formula  symmetry  expt.  theory  mean atomic volume [A^3/atom]
Ba2BN2F  R-3m  -  PBEsol  20
hafnium disilicide  Fddd  HfSi2 (Cmcm): volume 16.23 Å³/atom (diffraction)  r²SCAN  16